Calculated properties

1. rhombohedral ThUC2 in R-3m, no. 166: r2SCAN meta-GGA density 12.19 g cm⁻³, decomposition energy (negative if stable) -17 meV/atom, cohesive energy Ec 7.02 eV/atom, electronic density of states at the Fermi level N(EF) 0.47 per eV per atom
2. NaBaPtH5 in Imm2, start: HSE06: GW (G0W0@HSE06) computed band gap Eg 2.71 eV
3. tetragonal Cu3BrCl2 in I-4m2, no. 119: r2SCAN+rVV10 bulk modulus B 58 GPa
4. trigonal BiTeI in P-3m1, no. 164: rev-vdW-DF2 density 6.70 g cm⁻³, decomposition energy (negative if stable) -30 meV/atom; vs experimental value: BiTeI (P3m1): density = 6.91 g/cm³ (experimental density)
5. BaMnO4 in I41/amd: DFT (PBE) density 3.94 g cm⁻³, cohesive energy Ec 5.12 eV/atom, electronic density of states at the Fermi level N(EF) 0.80 per eV per atom; vs experimental value: BaMnO4 (Pnma): density = 4.85 g/cm³ (298 K)
6. BaCu2S2 in I4/mmm, -1.5% biaxial strain in the (001) plane: PBE0 computed band gap Eg 2.03 eV; vs experimental value: unstrained BaCu2S2 (phase not stated): band gap = 2.3 eV
7. TiMoCo6 in P-6m2: DFT (PBE) density of states within about 0.2 eV of the Fermi energy 0.944 states/eV per atom
8. triclinic Al3BO6 in P-1, no. 2: r2SCAN meta-GGA modulus of rigidity (G) 160.1 GPa, elastic modulus 386 GPa
9. tetragonal KAlSi2O6 in I41, no. 80: r2SCAN0 magnetization M 0.00 μB per atom
10. rhombohedral Li6Pt7Al16 in R-3m, no. 166: r2SCAN meta-GGA fraction of incident solar radiation absorbed by a flat surface 40 %, plasmonic quality factor −ε1/ε2 at 633 nm 0.43, R at 633 nm 55 %, T_vis (daylight, 10 nm thick film) 40 %, variation of reflectance R with polarisation at 633 nm 2 points, intermediate-to-maximum principal plasma frequency ratio 1
11. orthorhombic Bi2O2(TeO3) in Cmc21, no. 36: HSE06 hybrid DFT computed minimum direct band gap 2.50 eV; vs experimental value: Bi2O2(TeO3) (Aem2): band gap = 3.21 eV
12. monoclinic Cr4Se5Br2 in C2/m, no. 12: r2SCAN+rVV10 magnetization M 0.00 μB per atom
13. CeSiBO5 in P31: r2SCAN+U density 4.73 g cm⁻³, decomposition energy (negative if stable) -24 meV/atom; vs experimental value: density = 4.61 g/cm³ (stillwellite)
14. 4H-SnS2: r2SCAN+rVV10 atomic volume 23.1 A^3/atom
15. B1 HfN, +1.6% uniaxial strain along [110], other dimensions held: r2SCAN meta-GGA density of states within about 0.2 eV of the Fermi energy 0.302 states/eV per atom, Fermi-surface average of vF 10.91 10⁵ m/s, polarization-averaged intraband plasma energy 9.212 eV, ρ × λ (directional average) 6.627 10⁻¹⁶ Ω m², strain energy per atom 4.444 meV/atom, uniaxial stress σ (positive in tension) 7.414 GPa; vs experimental value: HfN (Fm-3m): plasma energy = 8.09 eV (film, 295 K, Drude-Lorentz fit to published optical spectra)
16. CuTh2Te6 in Pm: r2SCAN+rVV10 density 7.66 g cm⁻³, decomposition energy (negative if stable) -9 meV/atom, cohesive energy Ec 4.56 eV/atom, electronic density of states at the Fermi level N(EF) 0.11 per eV per atom